{"compound": "SrMgSn", "space_group": "P63mc", "method": "DFT (r2SCAN)", "mean Sr Bader volume [Å³]": 21.4, "mean Mg Bader volume [Å³]": 10.4, "mean Sn Bader volume [Å³]": 57.8}
{"compound": "Sc2Si2O7", "space_group": "No. 2", "method": "DFT (r2SCAN)", "modulus of rigidity (G) [GPa]": 52, "Young's modulus [GPa]": 133, "lab value": "Sc2Si2O7 (beta (type C), C2/m): Young's modulus 229 GPa (ceramic, 300 K, nanoindentation)"}
{"compound": "RuH2Cl6", "space_group": "No. 15", "method": "r2SCAN+rVV10", "E_form [eV per atom]": -0.69}
{"compound": "MgAg7Ga2Sn2", "space_group": "No. 65", "method": "DFT (r2SCAN)", "ε″ (interband, 0.5 eV)": 82, "ε″ (interband, 0.75 eV)": 51, "ε″ (interband, 1 eV)": 31, "ε″ (interband, 1.25 eV)": 27, "ε″ (interband, 1.5 eV)": 22, "ε″ (interband, 2 eV)": 16}
{"compound": "Sr4GeSb", "space_group": "No. 15", "method": "DFT (r2SCAN)", "product of resistivity and electron mean free path along the least favourable axis [×10⁻¹⁶ Ω m²]": 833, "spin polarization P of the electric current [%]": 12}
{"compound": "Zr2Ti2GaC3", "space_group": "No. 194", "method": "DFT (r2SCAN)", "real part ε1 of the complex permittivity for 633 nm light": 1.5, "dielectric loss factor ε″ at 633 nm wavelength": 18}
{"compound": "Ag2(NO3)Br", "space_group": "No. 62", "system": "hydrogen at an interstitial site", "method": "hybrid DFT (HSE06)", "remark": "By its imaginary polar vibration the perfect crystal would distort at 0 K, and these numbers are for the undistorted form", "E(1-/1+) - E_VBM [eV]": 2.08, "E_CBM - E(1-/1+) [eV]": 1.04}
{"compound": "LaPdPt", "space_group": "No. 74", "method": "DFT (r2SCAN)", "cell volume per atom [Å³/atom]": 19.9}
{"compound": "FeRh4Si2", "space_group": "No. 166", "method": "DFT (r2SCAN)", "saturation magnetisation μ_0M_s [T]": 0.52, "spin polarization P at the Fermi energy [%]": 2}
{"compound": "CsLiMgS2", "space_group": "I-4m2", "method": "r2SCAN+rVV10", "ΔE_hull [meV atom⁻¹]": 0.0, "E_coh [eV per atom]": 3.69, "density [g/cc]": 3.11}
{"compound": "BiCdS2Br", "space_group": "No. 12", "system": "iron-for-cadmium substitution, site 2a at 0 0 0, in the growth that favours it most", "method": "r2SCAN with HSE06 band edges", "formation energy with the Fermi level at midgap [eV]": 0.38}
{"compound": "CuPdF5", "space_group": "No. 15", "method": "r2SCAN+rVV10", "calculated band-gap energy [eV]": 0.00}
{"compound": "PoO2", "space_group": "No. 225", "system": "fluorine-for-oxygen substitution", "method": "r2SCAN with HSE06 band edges", "donor ionization energy (0/1+) [eV]": 0.00}
{"compound": "HfTiNbGa", "space_group": "P4mm", "method": "hybrid DFT (HSE06)", "calculated band-gap energy [eV]": 0.00}
{"compound": "K2CdP2O7", "space_group": "No. 15", "method": "DFT (r2SCAN)", "r.m.s. amplitude of vibration of potassium parallel to the a axis at 298 K [Å]": 0.124, "rms displacement of K along the b axis at 298 K [Å]": 0.106, "u_rms,∥c(K, 298 K) [Å]": 0.153, "r.m.s. amplitude of vibration of cadmium parallel to the a axis at 298 K [Å]": 0.089, "rms displacement of Cd along the b axis at 298 K [Å]": 0.091, "u_rms,∥c(Cd, 298 K) [Å]": 0.089}
{"compound": "DyRh3B2", "space_group": "No. 191", "system": "(10-10) surface, B-terminated, with 2 Rh beneath", "method": "DFT (r2SCAN)", "E_vac − EF [eV]": 5.27}